## VZrO4 in P21/c, monoclinic
r²SCAN+U shifted to the HSE06 gap results
refractive index n at 33° from [100] (λ = 589 nm): 2.39
RI at 589 nm (along b): 2.51
n (λ = 589 nm, E at 11° to c): 2.52

## Bi2Te0.733Se2.267 in R-3m, rhombohedral, configurationally random alloy
HSE results
bandgap to the lowest conduction state at the zone-edge wave vector (0, 0, 1.5): 1.00 eV

## ordered In0.5Ga0.5Br in P21/m, monoclinic
HSE results
theoretical band gap: 1.38 eV

## Rh3BaSi6 in Cmcm, orthorhombic
r²SCAN results
occupation n_5p per Ba atom: 5.9
occupied Ba 5p band center relative to the Fermi level: -13.86 eV
occupation n_4d per Rh atom: 8.4
occupied Rh 4d band center relative to the Fermi level: -3.94 eV
occupation n_3p per Si atom: 2.7
occupied Si 3p band center relative to the Fermi level: -4.21 eV

## 1L phosphorene/NbSe2 interface
r²SCAN+rVV10 with HSE06 band edges results
remark: this method failed a lab check: a barrier's change between two contacts, against spectra
n-type SBH: 1.32 eV
p-type SBH: 0.201 eV

## C14H20O3 in P-1, triclinic
r²SCAN+rVV10 results
cell volume per atom: 7.8 Å³/atom

## PdIrBa2O6 in Fm-3m, cubic
GGA-PBEsol results
remark: doubtful
theoretical density: 8.331 g cm⁻³
a: 8.111 Å
average distance from the Pd site to its 6 nearest neighbors: 2.091 Å

## MoN (10-10) [P63mc]/Mg2NF (001) [I41/amd] stack
r²SCAN+rVV10 with HSE06 band edges results
remark: this method failed a lab check: a barrier's change between two metals on one substrate
n-type SBH: 1.15 eV
p-type SBH: 2.52 eV

## MgTe in F-43m, Cu on Mg's site
r²SCAN+rVV10 with HSE06 band edges results
charge-state transition level (0/+) referenced to the VBM: 0.21 eV
charge-state transition level (0/+) under the CBM: 3.12 eV
charge-state transition level (-/0) referenced to the VBM: 1.09 eV
charge-state transition level (-/0) under the CBM: 2.24 eV

## Gd5Y11O24 in P1, (01-1) surface, ending in YO2 over O, from the bulk band edges
r²SCAN results
conduction band minimum below the vacuum level: 0.75 eV

## amorphous In78Ga17Sn5 oxide
r²SCAN+rVV10 results
remark: a learned potential made the glass
c_v (harmonic, 100 K): 0.168 J/g·K
c_v (harmonic, 150 K): 0.245 J/g·K
c_v (harmonic, 200 K): 0.303 J/g·K
c_v (harmonic, 250 K): 0.346 J/g·K
c_v (harmonic, 300 K): 0.376 J/g·K
c_v (harmonic, 400 K): 0.414 J/g·K

## ScSiTe3 in P-31m, trigonal, Te-site Se, in the growth environment that most promotes this defect
r²SCAN+rVV10 with HSE06 band edges results
formation energy (E_F = E_g/2): 0.15 eV

## Al3Sr4Ge in Pmm2, orthorhombic
r²SCAN results
ρλ product along the least favorable axis: 65.4 ×10⁻¹⁶ Ω m²
current spin polarization: -13 %

## HfSrO3 in Pnma, orthorhombic
revPBE+D3 results
formation energy per atom: -3.35 eV per atom
expt.: formation enthalpy = -1784 kJ/mol (298 K, Kubaschewski's thermochemical tables)

## FeLiBO3 in P1, triclinic
r²SCAN+U results
formation energy per atom: -2.23 eV per atom

## In3La10As3 in P-62m, hexagonal
r²SCAN results
Drude plasma frequency: 1.36 eV
RMS Fermi velocity: 1.75 ×10⁵ m/s
interconnect figure of merit ρλ: 51.2 ×10⁻¹⁶ Ω m²
min. plasma freq.: 1.35 eV
largest intraband plasma frequency: 1.37 eV
ρ_0λ along the best axis: 51.2 ×10⁻¹⁶ Ω m²